Measured properties

Sr2TiO4 (I4/mmm, film, Ruddlesden-Popper n=1, in the basal plane, 30 K) was studied experimentally, and its static permittivity equals 47.5.
SiC (P63mc, 4-layer polytype, along c) was studied experimentally, and its static permittivity equals 10.2.